| Element | First ionisation energy (eV) |
|---|---|
| boron | 8.30 |
| osmium | 8.44 |
| lead | 7.42 |
| chlorine | 12.97 |